| Formula | Symmetry | System | Theory | Theoretical band gap [eV] | experiment |
|---|---|---|---|---|---|
| Cs4As2S5 | Cm | - | DFT-HSE06 | 3.01 | - |
| Kr | R-3m | - | HSE06+D3 | 8.65 | Kr (solid, Fm-3m): band gap 11.61 eV |
| Cu2HgSnS4 | I-42m | +2% strain along [110], no Poisson relaxation | DFT-PBEsol | 0.00 | unstrained Cu2HgSnS4 (I-42m): optical gap 0.9 eV (at an unstated temperature) |
| PbLa3O6 | R-3 | - | DFT-HSE06 | 2.93 | - |
| Ca2HgO2Cl2 | C2/m | - | GW (G₀W₀@PBE) | 5.36 | - |
| ordered W0.75Mo0.25S2 | Imm2 | under an applied pressure of 8 GPa | DFT-HSE06 | 1.09 | W0.75Mo0.25S2 (alloy, P63/mmc): band gap 2.27 eV (1 layer, 300 K, scanning tunnelling spectroscopy) |
| Cs2BiSbTe4 | Pm | 1 + 1 superlattice | DFT-HSE06 | 1.16 | - |
| Hf3CS3 | P2_1/m | - | r2SCAN+rVV10 | 0.00 | - |
| Sc4Ga2O (100) surface | I4/mmm | 6.3 Å thick | DFT (LDA) | 0.00 | - |
| Mg10Ni3O16 | Cm | - | DFT-HSE06 | 1.94 | - |
| K3Ta2BiO9 | P-3m1 | +2.25% biaxial strain in the (0001) plane, other dimensions held | DFT-HSE06 | 2.56 | - |
| SiP | P-3m1 | +2% biaxial strain parallel to (0001), zero out-of-plane strain | rev-vdW-DF2 | 0.30 | unstrained SiP (Cmc21): band gap 1.71 eV |